Calculated properties

r2SCAN+rVV10 with HSE06 band edges run on monoclinic Bi₂Se₃O₁₀(100) on orthorhombic GdAlO₃(001) (remark: 4f levels left out) finished: valence offset (film less substrate) = -0.57 eV
a fit to the RPA's screening (on r2SCAN's bands) run on SnP2O6 (space group R-3) finished: inverse range of the screening = 1.38 Å⁻¹
PBEsol run on Cs₃SbS₃ (space group R3m, no. 160) finished: elastic constant C13 = 13.11 GPa, elastic constant C33 = 36.60 GPa, elastic constant C44 = 7.80 GPa, Poisson's ratio (Hill average) = 0.338, longitudinal speed of sound in a polycrystal = 2.125 km/s, transverse speed of sound in a polycrystal = 1.051 km/s
r2SCAN run on Sr₂Ru₂CP₂ (space group C2/m, no. 12) finished: unscreened plasma energy of free electrons = 3.29 eV, least unscreened plasma energy over polarisations = 1.91 eV, lowest plasmon = 15.62 eV, sunlight absorbed by an opaque piece = 55 %, daylight through a 10 nm film = 35 %, width of hyperbolic range = 0.00 eV
r2SCAN with HSE06 band edges run on rutile MgF₂ (space group P4₂/mnm, no. 136), sulfur substitutional on fluorine (S_F) (remark: further charges may be stable) finished: unpaired electrons (charge +3) = 0.00, unpaired electrons (charge +1) = 2, unpaired electrons (charge 0) = 1, unpaired electrons (charge -1) = 0.00
r2SCAN+rVV10 run on BiF5 (space group I4/m), (210) surface, ending in 2 F (out of BiF5) over BiF3 (out of BiF5) and BiF5, from the bulk band edges finished: surface electron affinity = 8.31 eV
r2SCAN run on Ca₂Ir₂GaGe₃ (space group Cm, no. 8) finished: elastic constant (C46) = 0.3 GPa
r2SCAN run on La2Ir2Al (space group C2/c) finished: unscreened plasma energy of free electrons = 2.32 eV, least unscreened plasma energy over polarisations = 2.20 eV, lowest plasmon = 12.27 eV, sunlight absorbed by an opaque piece = 45 %, daylight through a 10 nm film = 27 %, width of hyperbolic range = 0.00 eV
r2SCAN run on Ag2SnGeS4 (space group Ama2) finished: electrons per atom (filled shells, Ag 4d) = 9.8, band centre from the valence band top (filled shells, Ag 4d) = -3.32 eV, electrons per atom (filled shells, Sn 5s) = 1.9, band centre from the valence band top (filled shells, Sn 5s) = -5.29 eV, electrons per atom (filled shells, Sn 5p) = 1.6, electrons per atom (filled shells, Ge 4s) = 1.2
HSE06 run on NpHCl₂ (space group P6₃/mmc, no. 194) finished: calculated band gap = 3.47 eV
r2SCAN+rVV10 run on La₃MgAlTe₇ (space group P6₃, no. 173) finished: volume = 31.9 Å³/atom
r2SCAN+U+rVV10 run on Cs₂Tl₂MnCl₆ (space group C2/m, no. 12) finished: magnetisation = 0.16 T
r2SCAN run on Ca₃Rh₄Sb₄ (space group Immm, no. 71) finished: states at Fermi level with spin-orbit coupling = 0.66 per eV per atom
r2SCAN+rVV10 run on C₅H₃CdN₅O₂ (space group P2₁/c, no. 14) finished: hole mass (along c) = 3.8 m_e, hole mass (along b) = 8.9 m_e, hole mass (normal to the bc plane) = 36 m_e
r2SCAN run on CdGeO₃ perovskite (space group Pnma, no. 62) finished: rms displacement at 298 K (Cd, a) = 0.072 Å, rms displacement at 298 K (Cd, b) = 0.073 Å, rms displacement at 298 K (Cd, c) = 0.068 Å, rms displacement at 298 K (Ge, a) = 0.053 Å, rms displacement at 298 K (Ge, b) = 0.054 Å, rms displacement at 298 K (Ge, c) = 0.054 Å
r2SCAN run on Ca₃Ge (space group P2₁/m, no. 11) finished: field gradient's asymmetry (Ge) = 0.66
GLLB-SC run on SrCF (space group C2/m, no. 12) finished: mean electron mass = 1.01 m_e
r2SCAN run on non-crystalline Al₀.₂₅Si₀.₁₂₅O₀.₆₂₅, arsenic substitutional on aluminum (As_Al), average over sites, Fermi level at the valence band maximum, elemental references black arsenic and fcc aluminum (remark: the same calculation in HSE06 failed its lab check; a learned potential made the glass) finished: formation energy (charge +2) = 3.89 eV, formation energy (charge +1) = 5.25 eV, formation energy (charge 0) = 6.07 eV, formation energy (charge -1) = 9.79 eV
r2SCAN run on HfPdSi (space group C2/m, no. 12) finished: volume = 16.1 Å³/atom; vs experiment: HfPdSi (Pnma): volume = 16.05 Å³/atom (diffraction)
r2SCAN run on Ir₂ZrAl (space group I4/mmm, no. 139) finished: field gradient Vzz (Zr) = -0.34 ×10²¹ V/m², field gradient's asymmetry (Zr) = 0.00, quadrupole coupling size (Zr) = 1.46 MHz, highest NQR line (Zr) = 0.437 MHz, field gradient Vzz (Al) = 0.44 ×10²¹ V/m², field gradient's asymmetry (Al) = 0.00
r2SCAN run on NaCuCdF₆ (space group P3̄1c, no. 163) finished: effective density of valence states at 300 K = 1.4e+21 per cm³, distance to the next valence band of its spin = 0.00 eV, distance to the valence top of the other spin = 0.22 eV
optPBE-vdW run on Hf₂NbGa (space group Cmcm, no. 63) finished: calculated band gap = 0.00 eV
r2SCAN with HSE06 band edges run on Ca₅Al₂P₆ (space group Pbam, no. 55), germanium substitutional on phosphorus (Ge_P), Wyckoff position 4h (0.01, 0.41, 0.5) finished: transition level above valence band (+1/0) = 0.19 eV, transition level below conduction band (+1/0) = 1.00 eV, transition level above valence band (0/-1) = 0.67 eV, transition level below conduction band (0/-1) = 0.52 eV
r2SCAN run on Cr2AlC MAX phase (space group P63/mmc), (10-10) surface, ending in Al (out of Cr2Al) over 2 Cr (out of Cr2Al), 2 C, Cr2Al, Cr2Al and 2 C finished: outer atoms move out from slab middle (Al) = -0.07 Å
r2SCAN run on Ti3Fe5 (space group P4/mmm) finished: colour CIELAB (L*) = 75, colour CIELAB (a*) = 2, colour CIELAB (b*) = 0.00, colour CIELAB (C*) = 2
r2SCAN run on RbSO2F (space group P21/m), (10-1) surface, ending in S over 2 O, from the bulk band edges finished: surface ionization energy = 6.73 eV
HSE06+D3 run on In₂GeS (space group I4̄2d, no. 122) finished: calculated least direct gap = 0.81 eV, calculated band gap with spin-orbit coupling = 0.79 eV, density = 5.19 g/cm³, energy above competing phases = 74 meV/atom
r2SCAN run on Zr₂Co₂Au (space group P4/mbm, no. 127) finished: electrons per atom (filled shells, Zr 4d) = 3.2, band centre from the Fermi level (filled shells, Zr 4d) = -2.37 eV, electrons per atom (filled shells, Co 3d) = 7.8, band centre from the Fermi level (filled shells, Co 3d) = -2.20 eV, electrons per atom (filled shells, Au 5d) = 9.5, band centre from the Fermi level (filled shells, Au 5d) = -5.12 eV
r2SCAN+U run on CrV(PO₄)₂ (space group P1, no. 1) finished: magnetisation = 0.028 T
the learned potential PET-MAD, at its own relaxed structure and not DFT's run on Y₃Hf₃N₇ (space group Cmcm, no. 63) finished: volume in a learned potential, at its own relaxed structure = 13.19 Å³ per atom, formation energy in a learned potential, at its own relaxed structures = -1.943 eV per atom, energy above rivals in a learned potential, at its own relaxed structures = -10 meV per atom
HSE06 with spin–orbit coupling run on In2TeSe4 (space group I4/m), holes finished: highest power factor over relaxation time (300 K) = 42 ×10¹⁰ W/(m K² s), highest power factor over relaxation time (600 K) = 60 ×10¹⁰ W/(m K² s), highest power factor over relaxation time (900 K) = 64 ×10¹⁰ W/(m K² s)
r2SCAN run on (113̄) double perovskite La₂ZnRhO₆ surface, O termination above 3 O finished: tensile surface stress averaged over directions = 0.7 N/m